First-principles data

Au1 P2 Sn4 (space group C2/m, #12) was studied in r²SCAN+rVV10, where its E_above_hull equals 63 meV atom⁻¹, its atomization energy per atom equals 3.56 eV per atom, its DOS at the Fermi level equals 0.28 per eV per atom, its unrenormalised electronic heat capacity coefficient equals 4.69 mJ/(mol K²), its theoretical density equals 7.12 g/cc and its formation enthalpy with spin-orbit coupling equals -0.021 eV per atom. Within DFT-r2SCAN, Ru5 Sn7 (space group I4mm, #107) is found to have an E_above_hull of 64 meV atom⁻¹, an atomization energy per atom of 4.61 eV per atom, a DOS at the Fermi level of 0.85 per eV per atom, an unrenormalised electronic heat capacity coefficient of 24.1 mJ/(mol K²), a theoretical density of 9.45 g/cc and a formation enthalpy with spin-orbit coupling of -0.080 eV per atom. Ca3ZnAl3Ge2 (space group P-62m) was studied in DFT-r2SCAN, where its E_above_hull equals 9 meV atom⁻¹, its atomization energy per atom equals 3.43 eV per atom, its DOS at the Fermi level equals 0.30 per eV per atom, its unrenormalised electronic heat capacity coefficient equals 6.48 mJ/(mol K²) and its theoretical density equals 3.65 g/cc. Ga1 Rh2 Zr2 (space group Immm, #71) was studied in DFT-r2SCAN, where its E_above_hull equals 73 meV atom⁻¹, its atomization energy per atom equals 5.84 eV per atom, its DOS at the Fermi level equals 0.77 per eV per atom, its unrenormalised electronic heat capacity coefficient equals 9.05 mJ/(mol K²) and its theoretical density equals 8.58 g/cc. Within DFT-r2SCAN, Ir2 La1 Sc1 Zr1 (space group I-4m2, #119) is found to have an E_above_hull of 49 meV atom⁻¹, an atomization energy per atom of 6.43 eV per atom, a DOS at the Fermi level of 0.80 per eV per atom, an unrenormalised electronic heat capacity coefficient of 9.40 mJ/(mol K²), a theoretical density of 9.76 g/cc and a formation enthalpy with spin-orbit coupling of -0.855 eV per atom. Within DFT-r2SCAN, Cu2 Pt3 Zn4 (space group C2/m, #12) is found to have an E_above_hull of 61 meV atom⁻¹, an atomization energy per atom of 3.81 eV per atom, a DOS at the Fermi level of 0.29 per eV per atom, an unrenormalised electronic heat capacity coefficient of 6.12 mJ/(mol K²), a theoretical density of 13.11 g/cc and a formation enthalpy with spin-orbit coupling of -0.381 eV per atom. Ba1 Ca1 In2 Sn2 (space group P-3m1, #164) was studied in DFT-r2SCAN, where its E_above_hull equals 66 meV atom⁻¹, its atomization energy per atom equals 3.15 eV per atom, its DOS at the Fermi level equals 0.36 per eV per atom, its unrenormalised electronic heat capacity coefficient equals 5.04 mJ/(mol K²), its theoretical density equals 5.50 g/cc and its formation enthalpy with spin-orbit coupling equals -0.583 eV per atom. Within DFT-r2SCAN, Ni1 P2 Ti1 (space group P4/nmm, #129) is found to have an E_above_hull of 74 meV atom⁻¹, an atomization energy per atom of 4.87 eV per atom, a DOS at the Fermi level of 0.25 per eV per atom, an unrenormalised electronic heat capacity coefficient of 2.36 mJ/(mol K²) and a theoretical density of 5.39 g/cc. Within DFT-r2SCAN, Cu1 Ga2 Mg1 Pd2 (space group P-3m1, #164) is found to have an E_above_hull of 38 meV atom⁻¹, an atomization energy per atom of 3.74 eV per atom, a DOS at the Fermi level of 0.28 per eV per atom, an unrenormalised electronic heat capacity coefficient of 3.96 mJ/(mol K²) and a theoretical density of 8.38 g/cc. Within DFT-r2SCAN, Ba4 Pt2 Zn1 (space group Cm, #8) is found to have an E_above_hull of 80 meV atom⁻¹, an atomization energy per atom of 3.58 eV per atom, a DOS at the Fermi level of 0.64 per eV per atom, an unrenormalised electronic heat capacity coefficient of 10.50 mJ/(mol K²), a theoretical density of 6.50 g/cc and a formation enthalpy with spin-orbit coupling of -0.546 eV per atom. TiV2Ni (space group P4mm) was studied in DFT-r2SCAN, where its E_above_hull equals 75 meV atom⁻¹, its atomization energy per atom equals 4.79 eV per atom, its DOS at the Fermi level equals 1.05 per eV per atom, its unrenormalised electronic heat capacity coefficient equals 9.84 mJ/(mol K²) and its theoretical density equals 6.45 g/cc. Al4 Fe1 Ir1 Y2 (space group Amm2, #38) was studied in DFT-r2SCAN, where its E_above_hull equals 87 meV atom⁻¹, its atomization energy per atom equals 4.92 eV per atom, its DOS at the Fermi level equals 0.60 per eV per atom, its unrenormalised electronic heat capacity coefficient equals 11.36 mJ/(mol K²), its theoretical density equals 5.92 g/cc and its formation enthalpy with spin-orbit coupling equals -0.621 eV per atom. Within DFT-r2SCAN, B1 La1 Pt1 Rh2 (space group P4/mmm, #123) is found to have an E_above_hull of 44 meV atom⁻¹, an atomization energy per atom of 6.14 eV per atom, a DOS at the Fermi level of 0.13 per eV per atom, an unrenormalised electronic heat capacity coefficient of 1.50 mJ/(mol K²), a theoretical density of 11.52 g/cc and a formation enthalpy with spin-orbit coupling of -0.786 eV per atom. V2Pt9In (space group P4/mmm) was studied in DFT-r2SCAN, where its E_above_hull equals 2 meV atom⁻¹, its atomization energy per atom equals 5.75 eV per atom, its DOS at the Fermi level equals 0.58 per eV per atom, its unrenormalised electronic heat capacity coefficient equals 16.3 mJ/(mol K²), its theoretical density equals 17.9 g/cc and its formation enthalpy with spin-orbit coupling equals -0.490 eV per atom. Experimentally, Rb (Im-3m) has a cohesive energy of 81 kJ/mol (atomisation enthalpy) and a Sommerfeld coefficient of 2.43 mJ/(mol K²) (roughly, from the heat capacity). Experimentally, Rb (cubic, Im-3m) has a density of 1.53 g/cm³. Within DFT-r2SCAN, Rb (space group Fddd, #70) is found to have an E_above_hull of 61 meV atom⁻¹, an atomization energy per atom of 0.69 eV per atom, a DOS at the Fermi level of 0.89 per eV per atom, an unrenormalised electronic heat capacity coefficient of 2.10 mJ/(mol K²) and a theoretical density of 1.46 g/cc. Cu1 Ga3 Pt2 (space group R-3c, #167) was studied in DFT-r2SCAN, where its E_above_hull equals 62 meV atom⁻¹, its atomization energy per atom equals 4.45 eV per atom, its DOS at the Fermi level equals 0.30 per eV per atom, its unrenormalised electronic heat capacity coefficient equals 4.26 mJ/(mol K²), its theoretical density equals 11.1 g/cc and its formation enthalpy with spin-orbit coupling equals -0.472 eV per atom.